Calculated properties

crystal & space group & case & experiment & method & remark & result \\
\hline
SrRuSi3 & I4mm & - & - & AM05 & - & density of electronic states g(E) within roughly 0.2 eV on either side of the Fermi level 0.445 states/eV per atom \\
orthorhombic TaLaN$_{2}$O & #46 & - & TaLaN2O (alloy, Imma): band gap = 2.0 eV (optical measurement) & PBEsol & - & computed direct band gap 1.379 eV \\
tetragonal Pd$_{3}$Ge & #140 & - & - & r²SCAN & - & color coordinate L* 83; CIELAB a* -2; b* value 5; CIELAB chroma C* 5 \\
orthorhombic ThCuFrS$_{3}$ & #63 & - & - & r²SCAN+rVV10 shifted to the HSE06 gap & - & long-wavelength index of refraction 2.29; electronic dielectric constant 5.24; refractive index at 589 nm 2.41; long-wavelength refractive-index anisotropy 0.189; Δn at 589 nm 0.242; Abbe number V$_{d}$ 14 \\
TaCoGe & Pnma & - & - & r²SCAN & - & NN Co–Ge separation 2.33 Å; NN Ta–Ge separation 2.64 Å \\
tetragonal Al$_{2}$MgGeN$_{4}$ & #121 & - & - & vdW-DF-cx & - & lowest ω$_{opt}$(Γ) (< 0 if imaginary) 273.6 cm-1 \\
orthorhombic Ag$_{5}$Se & #65 & - & - & r²SCAN & - & ε$_{2}$ at 3 eV excluding the intraband (Drude) term 9.9; ε$_{2}$ at 5 eV excluding the intraband (Drude) term 5.1 \\
tetragonal LiGeP$_{2}$ & #122 & - & - & MACE-MPA-0 (machine-learned potential) & doubtful: the cell is unstable against strain in DFT & G$_{VRH}$ 15.22 GPa; Young's modulus (Voigt–Reuss–Hill average) 41.33 GPa; elastic constant C$_{11}$ 71.03 GPa; elastic constant C$_{12}$ 40.40 GPa; elastic constant C$_{13}$ 42.03 GPa; elastic constant C$_{33}$ 51.40 GPa \\
tetragonal PdNi$_{2}$Cr & #123 & - & - & r²SCAN & - & average Bader volume of Cr 10.1 Å^3; average Bader volume of Ni 11.8 Å^3; average Bader volume of Pd 15.8 Å^3 \\
LiAg3In2Cl6 & C2 & - & - & HSE06+BSE & - & binding energy of the first direct exciton 0.595 eV; n$_{BSE}$(589 nm) 2.302 \\
W2CoB2 & P4/mbm & (100) surface, no spin & - & r²SCAN & - & surface energy γ 3.31 J m⁻² \\
tetragonal C$_{14}$H$_{24}$FeKN$_{8}$ & #87 & - & - & r²SCAN+rVV10 & - & NN C–H separation 1.08 Å; NN C–N separation 1.17 Å; NN Fe–C separation 1.93 Å; NN K–N separation 2.89 Å \\
rhombohedral cesium iodate & #160 & n-type carriers & - & HSE06 + spin-orbit coupling & - & maximum power factor per unit relaxation time (PF/τ) at room temperature 3.5 ×10¹⁰ W/(m K² s); maximum power factor per unit relaxation time (PF/τ) at 600 K 13 ×10¹⁰ W/(m K² s); maximum power factor per unit relaxation time (PF/τ) at 900 K 28 ×10¹⁰ W/(m K² s) \\
monoclinic BiSc$_{6}$Sb$_{2}$S$_{3}$ & #12 & - & - & PET-MAD-S 1.6 (machine-learned potential) & - & shear sound speed (polycrystalline) 3.107 km s⁻¹; Debye temperature Θ$_{D}$ from the average sound velocity 369.1 K \\
monoclinic Zn$_{4}$Pb$_{3}$S$_{7}$ & #8 & - & - & HSE06 & - & computed bandgap energy 1.84 eV \\
triclinic Cd(H$_{2}$PO$_{3}$)$_{2}$·H$_{2}$O & #2 & (20$\bar{1}$) slab, terminated by O (out of HO) over H (out of HO) and CdH$_{2}$PO$_{3}$ & - & r²SCAN+rVV10 & - & occupied surface-state energy relative to the VBM 0.31 eV; depth of empty surface states below the conduction band minimum 0.65 eV; mean in-plane tensile surface stress 0.2 N/m \\
orthorhombic Al$_{4}$Ga$_{2}$Ba & #65 & - & - & r²SCAN & - & reflectance at 450 nm 71 %; reflectance at 550 nm 70 %; reflectance at 633 nm 66 %; reflectance at 650 nm 66 % \\
rhombohedral Ni$_{17}$S$_{18}$ & #166 & - & - & r²SCAN & - & shear modulus 40.4 GPa; Young's modulus E 108 GPa; Poisson's ratio 0.33; density 5.27 g/cm3; modulus of hydrostatic compression 108 GPa; universal anisotropy index A^U 0.30 \\
triclinic C$_{11}$H$_{11}$NO$_{6}$ & #2 & - & - & r²SCAN+rVV10 & - & conduction-band effective mass 8.90 m_0 \\
Na4HgP2 & R-3m & - & - & r²SCAN+rVV10 and r²SCAN & - & electron–LO-phonon coupling constant α$_{e}$ 1.55; conduction-band polaron binding energy 47 meV; Fröhlich α (holes) 1.97; E$_{b}$ (hole polaron) 59 meV; mean polar LO phonon energy 29 meV \\
tetragonal CrCuSr$_{2}$O$_{3}$S & #129 & - & - & r²SCAN+rVV10 & - & enthalpy of formation -2.34 eV/atom \\
Ta5AlGe2 & I4/mcm & - & - & r²SCAN & - & Fermi-level DOS including spin-orbit effects 0.11 per eV per atom \\
tetragonal ordered ZnTe$_{0.5}$Se$_{0.5}$ & #122 & hole self-trapping & - & r²SCAN+rVV10 & no self-trapped carrier was found & energy gain of the trapped state over the delocalized state 0.00 eV \\
PdTe(0001) on cubic ZrO$_{2}$(111) & - & - & - & r²SCAN+rVV10 & this method failed a lab check: work of separation & W$_{sep}$ 0.06 J m⁻² \\